The atomic electron affinity of Dy is 1.5 kJ/mol.

The atomic electron affinity of Yb is not positive, as its atom forms no stable anion.

The atomic electron affinity of Lu is 23 kJ/mol.

Hf's atomic electron affinity is 17 kJ/mol.

The atomic electron affinity of Ta is 32 kJ/mol.

W has an atomic electron affinity of 79 kJ/mol.

The atomic electron affinity of Re is 5.8 kJ/mol.

The atomic electron affinity of Os is 104 kJ/mol.

Tables give the atomic electron affinity of Ir as 151 kJ/mol.

The element Pt has an atomic electron affinity of 205 kJ/mol.